Simulation summary

Task: estimate the r2SCAN+rVV10 result for rhombohedral NaLuSe<sub>2</sub> (R-3m, no. 166).
Answer: volume 24.1 Å³/atom

Task: estimate the r²SCAN result for hexagonal NiAlAm<sub>3</sub>S<sub>7</sub> (P6<sub>3</sub>, no. 173).
Answer: energy above hull 18 meV/atom, cohesive energy 4.57 eV/atom, density 6.71 g/cm³ and formation energy with spin-orbit coupling -1.623 eV/atom

Task: estimate the r2SCAN+rVV10 result for monoclinic N<sub>2</sub>BrCl (C2/c, no. 15).
Answer: energy above hull 18 meV/atom, cohesive energy 3.17 eV/atom and density 2.33 g/cm³

Q: What does r2SCAN with HSE06 band edges give for In substituting for Sn in orthorhombic MgSn<sub>2</sub>O<sub>3</sub> (Pnma, no. 62) (4c site (0.27, 0.25, 0.5), most favorable growth conditions for this defect) (remark: further charges may be stable)?
A: The formation energy with Fermi level at valence band top (charge 0) is 0.79 eV and the formation energy with Fermi level at valence band top (charge -1) is 1.22 eV.

Q: What does r²SCAN give for the (101) surface of tetragonal PdNiCu<sub>4</sub> (P4/mmm, no. 123) (d<sub>slab</sub> = 10.2 Å)?
A: The surface energy is 1.95 J/m2.

Task: estimate the r2SCAN+rVV10 with HSE06 band edges result for cubic RbH(100) contacted by cubic TmAu(111) (remark: this method failed a lab check: a barrier's change between two metals on one substrate; 4f levels left out).
Answer: electron barrier 0.35 eV and hole barrier 3.56 eV

Q: What does HSE06 give for a random solid solution of La<sub>0.65</sub>Y<sub>0.35</sub>NbO<sub>4</sub> (C2/c, no. 15)?
A: The calculated band gap is 5.31 eV.

Task: estimate the HSE06+D3 result for HfZr3Se8 (R-3m).
Answer: calculated smallest direct gap 0.943 eV and hole mass (harmonic mean over directions) 0.279 m_e

Task: estimate the r²SCAN result for orthorhombic Zr<sub>2</sub>CdTl (Cmmm, no. 65).
Answer: shear modulus 46 GPa and Young's modulus 119 GPa

Q: What does r²SCAN give for Ag2Au3Sb (Cmmm)?
A: The states at the Fermi level is 0.27 per eV per atom.

Task: estimate the r2SCAN+rVV10 shifted to the HSE06 gap result for KNaMg2Sb2 (P4mm).
Answer: refractive index at long wavelengths 2.80, electronic permittivity 7.87, refractive index at 589 nm 3.32, birefringence at long wavelengths 0.068, birefringence at 589 nm 0.010 and onset of direct absorption at 1 per μm 1.73 eV

As measured, MoO3 (Pnma) has a volume of 12.69 Å³/atom (diffraction).
Task: estimate the r2SCAN+rVV10 result for α-MoO3 (Pnma) (no spin).
Answer: volume 12.4 Å³/atom